Calculated properties

Cs2TeO2F4 in #139, at p = 3 GPa; hybrid DFT (HSE06) (remark: doubtful: two programs disagree under PBEsol); a-axis lattice constant 6.030 Å; mean distance to the closest neighbouring atom 2.142 Å; volume strain εV -13.02 %
Ni14IrCu in Amm2; DFT (r2SCAN); site-projected magnetic moment of Ir 0.59 μB; site-projected magnetic moment of Cu 0.05 μB
Sc5HfNi6 in #71; DFT (r2SCAN); interband part of Im ε(ω) at a photon energy of 0.5 eV 15; interband part of Im ε(ω) at a photon energy of 0.75 eV 14; interband part of Im ε(ω) at a photon energy of 1 eV 15; interband part of Im ε(ω) at a photon energy of 1.25 eV 9.5; interband part of Im ε(ω) at a photon energy of 1.5 eV 7.2; interband part of Im ε(ω) at a photon energy of 2 eV 7.1
SnP2 in #205; DFT (r2SCAN); modulus of rigidity 41.9 GPa; Young's modulus 106 GPa; Poisson's coefficient ν 0.27; mass density 4.75 g/cm^3; B 76.5 GPa; universal anisotropy index (5G_V/GR + KV/KR − 6) 0.17
ordered Ge0.125Si0.875 in #215, (111) slab, top layer 4 Si, then GeSi3 and, on the other side, top layer GeSi3, then 4 Si; DFT (r2SCAN); mean surface excess energy per unit area 1.63 J m-2; mean tensile surface stress averaged over in-plane directions 0.0 N/m
K2LaPuS4 in #10; r2SCAN+rVV10; 3p orbital population per K atom (occupied states) 6.0; barycentre of the filled part of the K 3p band referenced to the valence band edge Ev -13.97 eV; 5d orbital population per La atom (occupied states) 1.7; 4f orbital population per La atom (occupied states) 0.2; barycentre of the filled part of the La 4f band referenced to the valence band edge Ev -2.13 eV; 6d orbital population per Pu atom (occupied states) 2.0
C4H6O6Zn in #14; r2SCAN+rVV10; 3d orbital population per Zn atom (occupied states) 10; barycentre of the filled part of the Zn 3d band referenced to the valence band edge Ev -3.87 eV; 1s orbital population per H atom (occupied states) 0.5; barycentre of the filled part of the H 1s band referenced to the valence band edge Ev -6.40 eV; 2p orbital population per C atom (occupied states) 2.4; barycentre of the filled part of the C 2p band referenced to the valence band edge Ev -4.80 eV
perovskite lanthanum lutetium oxide, (100) slab; band alignment in G0W0 (on r2SCAN's bands); E_vac − E_VBM at the G0W0 level 6.98 eV; surface electron affinity χ at the G_0W_0 level -1.04 eV; height of the G0W0 conduction band minimum above the proton reduction level at pH 7 5.06 eV; G0W0 driving force for oxygen evolution at pH 7 1.72 eV; limiting overpotential available for splitting neutral water at the most stable facet from one-shot GW 1.72 eV
CaCuSF in #129, Cu vacancy; r2SCAN with HSE06 band edges; acceptor level (0/-) above Ev 0.11 eV; acceptor level (0/-) below Ec 2.79 eV
LaB2C in #55; DFT (r2SCAN); interband part of Im ε(ω) at a photon energy of 3 eV 8.2; interband part of Im ε(ω) at a photon energy of 5 eV 7.1
perovskite LiNiH3, spin-orbit: if heavy; anisotropic Eliashberg theory in r2SCAN; Tc (anisotropic Eliashberg, r2SCAN, any SOC correction included) 0.0 K
scheelite-type sodium technetate(VII), electron carriers; r2SCAN with spin–orbit coupling; S at carrier concentration 1e+18 cm⁻³ and T = 300 K -629 μV/K; S at carrier concentration 1e+19 cm⁻³ and T = 300 K -431 μV/K; S at carrier concentration 1e+20 cm⁻³ and T = 300 K -238 μV/K; S at carrier concentration 1e+21 cm⁻³ and T = 300 K -78 μV/K
amorphous AsSbSe (atomic ratio As:Sb:Se = 32:16:52); r2SCAN+D3 (remark: a learned potential made the glass); formation energy -0.062 eV atom⁻¹
NiAl(110) on TaSi2(11−21) (C40 structure); r2SCAN+rVV10; interfacial cleavage energy 3.16 J m-2; W_adh (upper limit 2 × metal surface energy) 3.16 J m-2; equilibrium contact angle 54 deg; interfacial distance 1.78 Å
Sc4Ir2ZnGa in #166; DFT (r2SCAN); reflectance trough wavelength 530 nm; reflectance at the dip 31 %
CsGdSeS in #13, m/n superlattice, m = 2, n = 2; DFT-PBEsol; formation energy per atom -1.82 eV atom⁻¹
zinc-blende tantalum(IV) carbide; WC; V/N 13.8 Å³/atom; vs measured: TaC (Fm-3m): volume = 11.04 Å³/atom (diffraction)
CaSc5Bi6 in #12; r2SCAN+rVV10; Bader volume averaged over Ca sites 14.3 Å3; Bader volume averaged over Sc sites 12.9 Å3; Bader volume averaged over Bi sites 42.3 Å3
BaAgInGa2 in #44; SevenNet-l3i5 (machine-learned potential); formation energy per atom -0.40 eV atom⁻¹
SrRhPdSn2 in #129; DFT (r2SCAN); modulus of rigidity 34.9 GPa; Young's modulus 92.5 GPa; Poisson's coefficient ν 0.33; mass density 7.84 g/cm^3; B 88.7 GPa; universal anisotropy index (5G_V/GR + KV/KR − 6) 0.16
BaAgNaSe2 in #67; DFT-PBEsol; V/N 25.9 Å³/atom
Li2Ta4O11 in #167; DFT (r2SCAN); V/N 12.0 Å³/atom
HfAg2Zn3 in #191; DFT (r2SCAN); bulk modulus B 121 GPa
Fe3Co2Al in #123; DFT (r2SCAN) (remark: the magnetic order is undecided); magnetic moment 1.76 μB per atom